r2SCAN gives Li5H4F [R3m] (remark: without LO-TO splitting) a highest zone-center phonon of 1141 cm⁻¹. r2SCAN gives CaSn2S3 [P-3m1] (remark: without LO-TO splitting) a highest zone-center phonon of 259 cm⁻¹. vdW-DF2 predicts that tetragonal BaO2 [I4/mmm] (remark: without LO-TO splitting) has a highest zone-center phonon of 775 cm⁻¹. When it is measured, the highest zone-centre phonon is 843 cm⁻¹ (powder, Raman). r2SCAN predicts that TiMoGe2 [P4mm] (remark: without LO-TO splitting) has a highest zone-center phonon of 351 cm⁻¹. r²SCAN+rVV10 gives PbBrCl3 [C2/m] (remark: without LO-TO splitting) a highest zone-center phonon of 296 cm⁻¹. PET-OMat-S (machine-learned potential) predicts that cubic SrF2 [Fm-3m] (-2.4% biaxial strain in the (001) plane, other dimensions held) (remark: without LO-TO splitting) has a highest zone-center phonon of 298 cm⁻¹. Experimentally, unstrained SrF2 (fluorite, Fm-3m) has a highest zone-centre phonon of 383 cm⁻¹ (300 K). r2SCAN predicts that AgAuBr4 [I4/mcm] (remark: without LO-TO splitting) has a highest zone-center phonon of 225 cm⁻¹. Buckingham (force field) predicts that rutile TiO2 (-0.75% biaxial strain in the (001) plane) (remark: without LO-TO splitting) has a highest zone-center phonon of 892 cm⁻¹. Measurements on unstrained TiO2 (rutile, P42/mnm) find a highest zone-centre phonon of 826 cm⁻¹ (Raman). PBE gives CuAu-ordered Ga2PAs (-3% biaxial strain in the (001) plane, other dimensions held) (remark: without LO-TO splitting) a highest zone-center phonon of 367 cm⁻¹. r2SCAN gives Tl3GaF6 [Fm-3m] (remark: without LO-TO splitting) a highest zone-center phonon of 547 cm⁻¹. LDA predicts that LiI [Fm-3m] (remark: without LO-TO splitting) has a highest zone-center phonon of 173 cm⁻¹. Experiment gives LiI (Fm-3m) a highest zone-centre phonon of 144 cm⁻¹ (film, far-infrared transmission). PBEsol gives BeH2 [P3_121] (remark: without LO-TO splitting) a highest zone-center phonon of 2039 cm⁻¹.